{"formula": "AlCu3Ti2", "sg": "P63/mmc", "case": "(10-10) face, 12.8 Å film", "xc": "r2SCAN+D3(BJ)", "net magnetization [μB/atom]": 0.50}
{"formula": "Sn2NaAs2", "sg": "R-3m", "xc": "r2SCAN+rVV10", "electric field gradient (EFG) V_zz at sodium nuclei [×10²¹ V/m²]": -0.06, "Na-site field-gradient asymmetry parameter": 0.00, "Na quadrupolar coupling constant C_Q (absolute value) [MHz]": 0.158, "highest NQR transition frequency for Na [MHz]": 0.079, "electric field gradient (EFG) V_zz at tin nuclei [×10²¹ V/m²]": -4.61, "Sn-site field-gradient asymmetry parameter": 0.00}
{"formula": "Si (silicon)", "case": "Se–As complex (Se_Si–As_Si)", "xc": "HSE06", "binding energy for (As_Si-Se_Si)⁺ from As_Si⁺ + Se_Si⁰ (> 0 is attractive) [eV]": 0.77, "binding energy for (As_Si-Se_Si)⁰ from As_Si⁺ + Se_Si⁰ + e⁻ (> 0 is attractive) [eV]": 0.92}
{"formula": "Sr4Mn3O10", "sg": "Cmce", "case": "at 600 K", "xc": "r2SCAN+U", "frequency below which phonons contribute 50% of κ_L in 100 nm grains [cm-1]": 93, "frequency below which phonons contribute 90% of κ_L in 100 nm grains [cm-1]": 557}
{"formula": "GaV3Ta2", "sg": "R-3m", "xc": "r²SCAN", "average Bader charge of Ta [e]": 0.29, "average Bader charge of V [e]": 0.13, "average Bader charge of Ga [e]": -0.98}
{"formula": "Fe6ZrGe4", "sg": "R-3m", "case": "spins parallel", "xc": "PBEsol", "net magnetization [μB/atom]": 0.93}
{"formula": "C12H13N3S", "sg": "P-1", "xc": "HSE06", "theoretical minimum direct energy gap [eV]": 3.66, "bandgap calculated with spin–orbit coupling (SOC) [eV]": 3.65}
{"formula": "Pd2SrP2", "sg": "I4/mmm", "xc": "SOGGA", "average volume per atom [Å^3/atom]": 16.9, "experimental value": "volume 17.48 Å³/atom (diffraction)"}